When H_i in GaInBa2O5 (space group Imma, #74) (in the growth that favours it most) is calculated with r2SCAN with HSE06 band edges, the defect formation energy ΔHD,q (q = +1, EF = EV) is -0.96 eV and the defect formation energy ΔHD,q (q = -1, EF = EV) is 3.68 eV.
We ran HSE06 with spin–orbit coupling on CB electrons in Sn2RbCl5 (space group I4/mcm, #140) and found that its Seebeck coefficient at 900 K and a carrier concentration of 1e+18 cm⁻³ is -697 μV/K, its Seebeck coefficient at 900 K and a carrier concentration of 1e+19 cm⁻³ is -499 μV/K, its Seebeck coefficient at 900 K and a carrier concentration of 1e+20 cm⁻³ is -308 μV/K and its Seebeck coefficient at 900 K and a carrier concentration of 1e+21 cm⁻³ is -147 μV/K.
We ran r2SCAN on ScYCTe (space group P63mc, #186) and found that its atomic volume is 20.4 A^3/atom.
When Mn4Cu3LaO12 (space group Im-3, #204) is calculated with r2SCAN+U, the stiffness matrix element C11 is 339 GPa, the stiffness matrix element C12 is 147 GPa and the stiffness matrix element C44 is 111 GPa.
We ran r2SCAN on AuRh3Y2Ge4 (space group P-4m2, #115) and found that its stiffness matrix element C11 is 185 GPa, its stiffness matrix element C12 is 97.4 GPa, its stiffness matrix element C13 is 128 GPa, its stiffness matrix element C33 is 206 GPa, its stiffness matrix element C44 is 46.7 GPa and its stiffness matrix element C66 is 1.7 GPa.
When Ti8C4Bi (space group C2/m, #12) is calculated with r2SCAN, the volume-normalized absorption cross section of a small nanosphere in water (400–700 nm) is 13 μm²/μm³ and the volume-normalized absorption cross section of a small nanosphere in water (700–1350 nm) is 6.1 μm²/μm³.
When SrTlSeI (space group R3m, #160) is calculated with HSE06, the calculated bandgap energy is 3.11 eV.
When SnZnCdSe4 (space group I-4, #82) is calculated with HSE06, the calculated smallest direct gap is 1.847 eV and the harmonic mean of the directional hole effective masses is 0.348 m_0.
We ran HSE06 on interstitial Cr in ZnTe (space group F-43m) (remark: further charges may be stable) and found that its zero-phonon line (ZPL) for electron capture at q = +2 is 2.14 eV, its relaxation energy for electron capture in charge state +2 is 0.26 eV, its average phonon energy for electron capture in charge state +2 is 17 meV, its lower bound to the Huang-Rhys S factor for electron capture at a centre in charge state +2 is 15.2, its classical electron capture barrier ΔEb (initial charge +2) is 3.47 eV and its PL peak position for radiative electron capture by the +2 charge state is 1.89 eV.
We ran r2SCAN on SnP2O7 (space group P-1, #2) (at 600 K) and found that its size of cubic forces relative to harmonic forces in per cent for classical thermal motion is 18, its four-phonon scattering as a percentage of all scattering of heat-carrying phonons is 39 and its coherence contribution to lattice thermal conductivity in percent is 31.
When S_As in IrRhTi2As2 (space group Pm, #6) (site 1b at 0.12 0.5 0.88, in the growth that favours it most) is calculated with r2SCAN with HSE06 band edges (remark: further charges may be stable), the defect formation energy ΔHD,q (q = +1, EF = EV) is 0.84 eV, the defect formation energy ΔHD,q (q = 0, EF = EV) is 2.29 eV and the defect formation energy ΔHD,q (q = -1, EF = EV) is 4.66 eV.
When HfAlN2 (space group P4/mmm, #123) is calculated with r2SCAN, the net magnetic moment μ is 0.00 μ_B/atom.
When Na hopping between interstitial positions in ZnS (space group F-43m, #216) (zinc-blende, singly positive) is calculated with r2SCAN, the Em (3D) is 0.98 eV.
We ran r2SCAN on AuAgLaSr (space group Amm2, #38) and found that its λ at the reflectance dip is 480 nm and its reflectivity at the bottom of the spectral dip is 46 %.
We ran PET-OMat-S (machine-learned potential) on Ga2Ni2YMg (space group P-3m1, #164) and found that its minimum optical phonon frequency ω_min at the Γ point (imaginary modes negative) is 73.96 1/cm.
We ran the RPA on formation and cohesion (on r2SCAN's orbitals) on Mo2N (space group I41/amd, #141) and found that its RPA formation energy is -0.27 eV/atom and its atomisation energy per atom within the random phase approximation (RPA) is 6.08 eV/atom. Measurements on it find a formation enthalpy of -81.9 kJ/mol, or -0.283 eV per atom (at 298 K, by combustion calorimetry).
We ran r2SCAN on Zn5Ca6Si (space group Cmmm, #65) and found that its shear modulus μ is 27.1 GPa, its Young's modulus is 66.1 GPa, its Poisson's ratio σ is 0.22, its ρ_calc is 3.42 g cm⁻³, its modulus of hydrostatic compression is 39.2 GPa and its universal anisotropic index is 0.80.
We ran HSE06 on C_P in orthorhombic SiP (space group Cmc21, #36) (site 4a at 0 0.11 0.35) (remark: further charges may be stable) and found that its acceptor level (0/-1) above Ev is 0.84 eV and its acceptor level (0/-1) below Ec is 1.03 eV.
When V2CaO4 (space group Fd-3m, #227) is calculated with r2SCAN (remark: doubtful: the cell is unstable against strain in DFT), the second-order elastic constant C11 is 127.1 GPa, the second-order elastic constant C12 is 188.6 GPa and the second-order elastic constant C44 is 41.49 GPa.
When VFeSrO5 (space group C2/c, #15) is calculated with r2SCAN+U, the shear modulus μ is 31.7 GPa and the Young's modulus is 86.2 GPa.
We ran PBEsol0 on AlAuHf (space group F-43m, #216) and found that its minimum optical phonon frequency ω_min at the Γ point (imaginary modes negative) is 170.0 1/cm.
When InAl4P4As (space group R3m) is calculated with GFN1-xTB (tight binding), the K0 is 68 GPa.
We ran r2SCAN on GaNa2BS4 (space group I-4, #82) and found that its principal EFG component Vzz at the Ga site is 3.72 ×10²¹ V/m², its asymmetry parameter of the electric field gradient at Ga is 0.00, its Ga quadrupolar coupling constant CQ (absolute value) is 15.4 MHz, its highest pure quadrupole resonance frequency of gallium is 7.69 MHz, its principal EFG component Vzz at the B site is 0.21 ×10²¹ V/m² and its asymmetry parameter of the electric field gradient at B is 0.00.
We ran r2SCAN on BaNb/a-HfO2 (remark: a learned potential made the glass) and found that its separated-electrode WF is 2.404 eV and its unrelaxed work of adhesion is 2.346 J/m2.